At the r2SCAN+rVV10 level, orthorhombic YKP2Se6 (P212121, orthorhombic) shows an average electron effective mass of 1.20 mₑ.

According to r2SCAN with hybrid band edges, the amorphous Ca0.9B0.1O1.05/GaN interface (remark: a learned potential made the glass) has a valence band discontinuity (hole barrier) of 0.541 eV.

At the HSE06 + SOC level, Ba3Al2P4 (C2/c) shows an intrinsic thermopower at 900 K with a scattering rate proportional to the density of states of 258 μV/K.

When HgI2 (Cmc21) at ambient pressure is measured, the volume is 40.75 Å³/atom (diffraction). According to rVV10, HgI2 (Cmc21) (at 0.5 GPa) has an average volume per atom of 38.0 Å³ per atom.